GeSi2As3 (C2/m), Ge vacancy by r²SCAN+rVV10 with HSE06 band edges (remark: further charges may be stable) => (0/-1) CTL above the VBM 0.81 eV, (0/-1) CTL below the CBM 0.44 eV, (-1/-2) CTL above the VBM 1.12 eV, (-1/-2) CTL below the CBM 0.14 eV
orthorhombic Ba6Au5As (barium gold arsenide) (Immm) by r2SCAN => electric field gradient Vzz at As -0.72 ×10²¹ V/m², (Vxx − Vyy)/Vzz at the As site 0.20, absolute value of the nuclear quadrupole coupling constant of arsenic 5.38 MHz, As NQR frequency ν_NQR (highest line) 2.71 MHz
KSmS2(10-14) grown on Ba3In2O6(001) by r²SCAN+rVV10 with HSE06 band edges (remark: 4f levels left out) => valence band discontinuity ΔEv (positive if higher in KSmS2) 1.40 eV, conduction band discontinuity ΔEc (positive if higher in KSmS2) 2.38 eV
CaNb2S4 (Pbcm) by r2SCAN => electron effective mass along [010] 0.53 m_e, electron effective mass along [100] 0.92 m_e, electron effective mass me* along the c direction 0.98 m_e
monoclinic Y2Ag2Te3Se (Cm) by r²SCAN+rVV10 => b-axis hole effective mass 0.37 m_e, hole effective mass mh* at 7° from the (001) normal 0.40 m_e, hole eff. mass (7° from a) 0.54 m_e
CaGaO(BO3) (Ccc2), Ga on Ca's site by HSE06 => (+1/-1) CTL above the VBM 4.12 eV, (+1/-1) CTL below the CBM 1.74 eV
orthorhombic K2CuCl2F2 (Cmce) by HSE06 => magnitude of the largest Cu magnetic moment within atomic spheres 0.75 μ_B
orthorhombic CaO2 (calcium oxide) (Pna21), n-type conduction by r²SCAN + SOC => (S²σ/τ)_max at T = 300 K 32 ×10¹⁰ W/(m K² s), (S²σ/τ)_max at T = 600 K 47 ×10¹⁰ W/(m K² s), (S²σ/τ)_max at T = 900 K 51 ×10¹⁰ W/(m K² s)
monoclinic CsAgMoBr6 (cesium silver molybdenum bromide) (C2) by r²SCAN+U+rVV10 => formation energy from the elements -0.92 eV/atom
D03 Fe3Si by r2SCAN => total magnetic moment per atom 1.65 μ_B/atom [experiment: saturation moment per atom = 1.2 μB (saturation magnetization)]
tetragonal CaMg14MnO16 (calcium magnesium manganese oxide) (P4/mmm) by r²SCAN+U => modulus of elasticity in shear 122 GPa, Young modulus 292 GPa, transverse contraction ratio 0.20, mass density 3.68 g/cc, bulk modulus B 161 GPa, elastic anisotropy index Aᵁ 0.13
trigonal intermetallic Li3NdBi2 (P-3m1) by r2SCAN => total DOS at the Fermi energy calculated with SOC 0.09 per eV per atom